Values from experiment

Er2Ge2O7 (P41212, 44 atoms per cell) by measurement -> unit-cell volume 566.9 Å³
C3H7O4N (Pna21, Z = 4, 294 K, diffraction) by measurement -> unit-cell volume 556.5 Å³
TaSi2 (CrSi2 type, P6222, 9 atoms per cell) by measurement -> unit-cell volume 129.7 Å³
HgCr2S4 (normal cubic spinel, Fd-3m, 56 atoms per cell, 300 K, powder XRD) by measurement -> unit-cell volume 1079 Å³
CeCu2Si2 (ThCr2Si2 type, I4/mmm, 10 atoms per cell) by measurement -> unit-cell volume 167.4 Å³
VB2 (P6/mmm, 3 atoms per cell) by measurement -> unit-cell volume 23.91 Å³
Na3AlP3O9N (cubic, P213, 68 atoms per cell) by measurement -> unit-cell volume 797.6 Å³
Hf2Rh (Ti2Ni type, Fd-3m, 96 atoms per cell, X-ray diffraction) by measurement -> unit-cell volume 1861 Å³
KSrCO3F (P-6m2, 7 atoms per cell, 293 K, diffraction) by measurement -> unit-cell volume 112.5 Å³
Ge3N4 (γ, spinel, Fd-3m, 56 atoms per cell) by measurement -> unit-cell volume 553.9 Å³
Cs3SiF7 (P4/mbm, 22 atoms per cell, diffraction) by measurement -> unit-cell volume 425.7 Å³
Mn3GeN (I4/mcm, 20 atoms per cell, 295 K) by measurement -> unit-cell volume 239.1 Å³
KCSN (Pbcm, 16 atoms per cell, diffraction) by measurement -> unit-cell volume 335 Å³
CeCuAl (P-62m, 9 atoms per cell) by measurement -> unit-cell volume 187.2 Å³
La (cF4, Fm-3m, 4 atoms per cell) by measurement -> unit-cell volume 149.5 Å³
PrP (B1, Fm-3m, 8 atoms per cell) by measurement -> unit-cell volume 205.7 Å³
C6H8O2N2S (P-1, 76 atoms per cell, 293 K, diffraction) by measurement -> unit-cell volume 759.2 Å³
TmRh2Ge2 (CeAl2Ga2 type, I4/mmm, Z = 2) by measurement -> unit-cell volume 167.1 Å³
CsNpCuS3 (Cmcm, 24 atoms per cell, 100 K, diffraction) by measurement -> unit-cell volume 613.3 Å³
SrRuO3 (orthorhombic perovskite, Pnma, Z = 4, Pnma setting, powder XRD) by measurement -> unit-cell volume 242 Å³
Ag2Ta4O11 (R-3c, hexagonal axes, 102 atoms per cell) by measurement -> unit-cell volume 1231 Å³
C6S2N3F8 (P-1, 38 atoms per cell, 173 K, diffraction) by measurement -> unit-cell volume 514.7 Å³
AgC6O5N3H6 (P-1, 42 atoms per cell, 173 K, diffraction) by measurement -> unit-cell volume 415.7 Å³
C15H23 (P-1, 76 atoms per cell, 100 K, diffraction) by measurement -> unit-cell volume 604 Å³